DFT results

[PET-OMAD-S+D3(BJ) (machine-learned potential)] c-Zr3N4 (space group I-43d), Sn substituting for Zr, 1 in 12: substitution energy = 5.67 eV
[r²SCAN] HfSnO4 (space group #115), at 3 GPa: volume = 11.1 Å³/atom
[r²SCAN] Sc6Ni5Ag (space group #65): permittivity at 633 nm (ε1) = -0.33, permittivity at 633 nm (ε2) = 7.1
[r2SCAN with HSE06 band edges] Sr6YAl(BO3)6 (space group R-3), Be on B's site: transition level above valence band (+1/0) = 1.11 eV, transition level below conduction band (+1/0) = 5.71 eV, transition level above valence band (0/-1) = 1.40 eV, transition level below conduction band (0/-1) = 5.43 eV
[DD-r2SCANH] YInV2O8 (space group I-4m2), Sn substituting for V (site 2 of 2), 1 in 6: calculated widest gap near the Fermi level = 4.044 eV, calculated gap between filled and empty levels = 0.849 eV, net spin moment of the cell = 1 μB, largest spin moment on one atom = 0.402 μB
[r²SCAN] YScZn4 (space group Immm): reflectance (450 nm) = 36 %, reflectance (550 nm) = 48 %, reflectance (633 nm) = 60 %, reflectance (650 nm) = 60 %
[PBEsol] Cd5Se2Te3 (space group #160) (remark: without LO-TO splitting): top optical phonon = 186 cm-1
[r2SCAN + SOC] LaY3O6 (space group #206), positive charge carriers (holes): Seebeck coefficient at 900 K (doping 1e+18 per cm³) = 832 μV/K, Seebeck coefficient at 900 K (doping 1e+19 per cm³) = 633 μV/K, Seebeck coefficient at 900 K (doping 1e+20 per cm³) = 435 μV/K, Seebeck coefficient at 900 K (doping 1e+21 per cm³) = 240 μV/K
[r²SCAN] LaHo2TaO7 (space group #63) (remark: 4f levels left out): calculated least direct gap = 4.44 eV, calculated band gap with spin-orbit coupling = 4.06 eV, calculated least direct gap with spin-orbit coupling = 4.26 eV
[r²SCAN] InB4P5 (space group #44): calculated band gap = 0.00 eV
[MACE-MPA-0 (machine-learned potential)] Ag2ZnPbTe4 (space group I-42m), at 4 GPa: volume = 31.1 Å³/atom
[r²SCAN] TaNiP (space group #62): rms displacement at 298 K (Ta, a) = 0.055 Å, rms displacement at 298 K (Ta, b) = 0.059 Å, rms displacement at 298 K (Ta, c) = 0.055 Å, rms displacement at 298 K (Ni, a) = 0.070 Å, rms displacement at 298 K (Ni, b) = 0.069 Å, rms displacement at 298 K (Ni, c) = 0.071 Å
[r²SCAN] K2Ca2(CO3)3 (space group #146) (remark: signs depend on the cell's orientation): piezoelectric stress coefficient (e11) = -0.43 C/m², piezoelectric stress coefficient (e14) = 0.02 C/m², piezoelectric stress coefficient (e15) = 0.02 C/m², piezoelectric stress coefficient (e22) = -0.10 C/m², piezoelectric stress coefficient (e31) = 0.00 C/m², piezoelectric stress coefficient (e33) = -0.09 C/m²
[r2SCAN + SOC] Mg2PtSi (space group #194), positive charge carriers (holes) (remark: The undoped crystal's own electrons and holes change the coefficient by 10 μV/K or more up to 10²¹ per cm³ at 300 K, up to 10²¹ at 600 K and up to 10²¹ at 900 K, and the second set's often at heavier doping and lower temperature too. Those values hang on the overlap, and on giving electrons and holes the same relaxation time): Seebeck coefficient at 900 K (doping 1e+18 per cm³) = 2 μV/K, Seebeck coefficient at 900 K (doping 1e+19 per cm³) = 2 μV/K, Seebeck coefficient at 900 K (doping 1e+20 per cm³) = 2 μV/K
[PBEsol+DMFT] CoPtCuAl5 (space group #99): largest lasting moment of a d shell in the paramagnet = 0.283 μB, largest instantaneous moment of a d shell = 1.296 μB, mass enhancement of the quasiparticles = 1.275
[r²SCAN] ScTa2C2 (space group #15): reflectance (450 nm) = 41 %, reflectance (550 nm) = 46 %, reflectance (633 nm) = 51 %, reflectance (650 nm) = 52 %
[r²SCAN] Y2ON (space group #15): interband ε2 (0.5 eV) = 27, interband ε2 (0.75 eV) = 7.8, interband ε2 (1 eV) = 2.8, interband ε2 (1.25 eV) = 1.4, interband ε2 (1.5 eV) = 0.78, interband ε2 (2 eV) = 0.44
[r²SCAN] HfV4B2 (space group #65): volume = 12.0 Å³/atom
[r²SCAN] Ti2MnIr2ZnAl2 (space group P-4m2): field gradient Vzz (Ti) = -1.59 ×10²¹ V/m², field gradient's asymmetry (Ti) = 0.85, quadrupole coupling size (Ti) = 9.47 MHz, highest NQR line (Ti) = 1.87 MHz, field gradient Vzz (Mn) = -0.99 ×10²¹ V/m², field gradient's asymmetry (Mn) = 0.00
[HSE06] Mg3MoN4 (space group #31), Mo monovacancy (V_Mo) (remark: further charges may be stable): transition level above valence band (+4/+2) = 0.09 eV, transition level below conduction band (+4/+2) = 4.17 eV, transition level above valence band (+2/+1) = 2.07 eV, transition level below conduction band (+2/+1) = 2.18 eV, transition level above valence band (+1/0) = 2.65 eV, transition level below conduction band (+1/0) = 1.61 eV
[r²SCAN] Ta2WGe6 (space group #21): states at the Fermi level per eV per atom of its element (Ta 5d) = 0.56, states at the Fermi level per eV per atom of its element (W 5d) = 0.55, states at the Fermi level per eV per atom of its element (Ge 4s) = 0.018, states at the Fermi level per eV per atom of its element (Ge 4p) = 0.072
[r2SCAN with HSE06 band edges] Ag4P2S7 (space group #15), substitutional As impurity at the S site (As_S), site 4e at 0 -0.0 0.25, in the growth that favours it most: formation energy with Fermi level in mid gap = 1.16 eV
[r2SCAN+rVV10] C14H11AgN6O3 (space group #2): electrons per atom (filled shells, N 2p) = 3.3, band centre from the valence band top (filled shells, N 2p) = -5.18 eV, electrons per atom (filled shells, H 1s) = 0.6, band centre from the valence band top (filled shells, H 1s) = -6.73 eV
[r²SCAN] Sc6In2O (space group Fm-3m): field gradient Vzz (Sc) = -2.56 ×10²¹ V/m², field gradient's asymmetry (Sc) = 0.00, quadrupole coupling size (Sc) = 13.6 MHz, highest NQR line (Sc) = 2.91 MHz, field gradient Vzz (In) = 0.00 ×10²¹ V/m², field gradient Vzz (O) = 0.00 ×10²¹ V/m²
[r²SCAN] barium titanate (space group #11), (001) face, 6.3 Å film: calculated smallest direct gap = 4.261 eV; vs lab value: bulk BaTiO3 (tetragonal, P4mm): smallest direct gap 3.05 eV (single crystal, 298 K, from k^2 extrapolation, optical absorption edge)
[r2SCAN+rVV10] V2AlC(0001)/Nb2Se3(10-1): work of separation = 2.49 J/m², shortest distance across = 2.38 Å, contact potential = 0.12 eV
[LDA] AlB2-type vanadium diboride, -1.5% uniaxial strain along [0001]: volume = 7.4 Å³/atom; vs lab value: unstrained VB2 (P6/mmm): volume 7.82 Å³/atom (diffraction)
[r2SCAN+rVV10 with HSE06 band edges] ScSb3Te6 (space group R-3m), Mg on Sc's site, in the growth that favours it most: formation energy with Fermi level at valence band top (charge 0) = 0.29 eV, formation energy with Fermi level at valence band top (charge -1) = 0.29 eV
[vdW-DF2] Sc2Te3 (space group Fddd), +1.5% biaxial strain in the (100) plane, other dimensions held: energy relative to the unstrained cell = 3.268 meV/atom, mean in-plane stress, positive in tension = 1.123 GPa
[r²SCAN] Ca2MnIr4Ge3 (space group P-4m2), 193Ir Mössbauer spectrum: mean isomer shift against Ir metal = 0.33 mm/s
[r²SCAN] La2NiPd3As4 (space group #115): mean interband ε2 from 800 to 2500 nm = 33
[r2SCAN+rVV10] amorphous Ge0.16Sb0.19Te0.22Se0.43 (remark: a learned potential made the glass): harmonic heat capacity (100 K) = 0.193 J/(g K), harmonic heat capacity (150 K) = 0.222 J/(g K), harmonic heat capacity (200 K) = 0.236 J/(g K), harmonic heat capacity (250 K) = 0.243 J/(g K), harmonic heat capacity (300 K) = 0.247 J/(g K), harmonic heat capacity (400 K) = 0.252 J/(g K)